First-principles data

r2SCAN+rVV10 predicts that Ge2SiH in No. 2 has a formation energy per atom of 0.0 eV atom⁻¹.
Experiment gives Pd2Si (P-62m) a volume of 13.94 Å³/atom (diffraction). GGA-PBEsol gives Pd2Si in No. 225 an average volume per atom of 15 Å³/atom.
PBE+D3(BJ) predicts that a 2D slab of Ga2SeS in No. 156 (2 layers) has a cleavage energy E_cl of 0.3 J m-2.
r²SCAN gives Li2SiAs2 in No. 72 a mass density of 3.18 g/cc, an energy above the convex hull of competing phases of 5 meV/atom and an E_coh of 3.21 eV atom⁻¹.
GGA-PBEsol gives LiMg6Ga in No. 38 an electron–phonon coupling constant times mean square phonon energy of 142 meV² and an Allen–Dynes logarithmic average frequency of 15.1 meV.
When BaSe (Fm-3m) is measured, a = 6.593 Å (NaCl type, 298 K) and the density is 4.937 g/cm³. GGA-PBEsol predicts that rock salt BaSe has an a-axis lattice constant of 6.550 Å, a mass density of 5.113 g/cc, a mean nearest-neighbour distance of 3.275 Å, a shortest center-to-vertex distance in the Se coordination polyhedron of 3.275 Å and a maximum first-shell bond length around selenium of 3.275 Å.
r²SCAN predicts that Au2BeInAl in No. 186 has a net magnetic moment μ of 0.0 μB/atom.
r2SCAN+rVV10 gives WPo3O9 in No. 147 a frequency of the lowest-lying optic mode at the zone centre of 43 1/cm, a highest phonon frequency at Γ with the non-analytical term correction of 863 1/cm and a smallest principal static dielectric constant of 14.77.
HSE06 gives tetragonal perovskite PbTiO3 (+0.8% biaxial strain in the (001) plane) a theoretical minimum direct energy gap of 3.434 eV.
r2SCAN predicts that GeO2 grown in a hydrogen ambient (10^0 bar, 1300 °C, anion share 1) with Ga at a doping level of 10^15 cm⁻³ and given a post-growth anneal at 1100 °C (remark: hydrogen from H2 or its compound with the anion, whichever gives it the lower chemical potential) has an E_F (T = 300 K) of 0.275 eV, an E_A − E_V of 0.112 eV, a log₁₀(solubility/cm⁻³) of 20.78 and a supersaturation in energy terms of -2.80 eV.
PBE+D3(BJ) gives a 2D slab of HfSSe in No. 156 (4 layers) a cleavage energy E_cl of 0.4 J m-2.
r²SCAN gives Al2AsSb in No. 115 (+1.5% biaxial strain in the (001) plane) an orientationally averaged effective hole mass (harmonic average) of 0.212 m_e, a total energy per atom referenced to zero strain of 3.577 meV/atom and an average in-plane normal stress (+ tensile, − compressive) of 1.460 GPa.
Measurements on Os (P63/mmc) find an electron–phonon coupling constant of 0.382 (by McMillan's formula, from measured Tc and Debye temperature, Coulomb pseudopotential 0.122, McMillan equation). Measurements on Os (P63/mmc) at ambient pressure find a resistivity of 8.1 μΩ cm (polycrystal, 273 K, handbook value). Measurements on Os (hcp, P63/mmc) at ambient pressure find a resistivity of 9.5 μΩ cm (273 K). r²SCAN gives hexagonal close-packed Os (at 4.5 GPa) a phonon contribution to the basal-plane electrical resistivity at 300 K of 8.113 micro-ohm cm, a c-axis electron-phonon resistivity at 300 K of 5.399 micro-ohm cm, an electron-phonon coupling parameter of 0.425 and an electron mean free path at 300 K of 8.669 nm.
r2SCAN, harmonic gives Nb3AsTe3 in P63/m a band-edge frequency ratio f_upper/f_lower of the first phononic bandgap calculated with r2SCAN (1 if no gap exists) of 1.03, a highest lattice vibrational frequency from the r2SCAN meta-GGA of 261 1/cm, a softest optical mode frequency at the Γ point (r2SCAN, negative for an unstable mode) of 56 1/cm, a centroid of the Te-projected phonon DOS calculated with r2SCAN of 128 1/cm, an RMS displacement of Te along one axis at 298 K (r2SCAN) of 0.077 Å and an RMS displacement of Te along one axis at 0 K (r2SCAN) of 0.0349 Å.
rev-vdW-DF2 predicts that a 2D slab of TaS2 in No. 166 (2 layers) has a cleavage energy E_cl of 0.4 J m-2.
HSE06 gives Ca4MgCdP4 in Cm a theoretical min. direct gap of 2.33 eV, a mass density of 2.95 g/cc and an energy above the convex hull of competing phases of 0 meV/atom.
rev-vdW-DF2 gives Mg substituting for Bi in BiTaSe4 in P-6m2 (under -1.5% of biaxial strain in the (0001) plane, 1 in 4) (remark: doubtful: it includes the strain energy of another functional's geometry) a substitutional energy of -1.7 eV.
GGA-PBE gives η2-CuAl a net magnetic moment μ of 0.0 μB/atom.
r2SCAN+rVV10 gives GaGeS in No. 166 an energy separation between the highest and second-highest valence bands at the VBM k-point of 0.00 eV, a minimum energy separation to the next conduction band for states near the CBM of 0.98 eV, a minimum splitting between the top two valence bands near the VBM of 0.00 eV, an absolute CBM offset between spin channels of 0.00 eV, an absolute VBM offset between spin channels of 0.00 eV and an electron effective mass averaged in the layer plane of 0.18 m_e.
GGA-PBE predicts that TmCo2ScO6 in No. 31 has a shear elastic modulus of 98 GPa and an E of 255 GPa.
r2SCAN+rVV10 gives Li4HgSb2 in No. 166 a formation energy per atom of -0.5 eV atom⁻¹.
HSE06 gives AuAlPt2F12 in No. 2 a theoretical band-gap energy of 2.0 eV.
r²SCAN gives YHSe in No. 187 an average volume per atom of 17 Å³/atom.
r2SCAN+rVV10 predicts that NaTaF4 in No. 14 has a formation energy per atom of -2.9 eV atom⁻¹.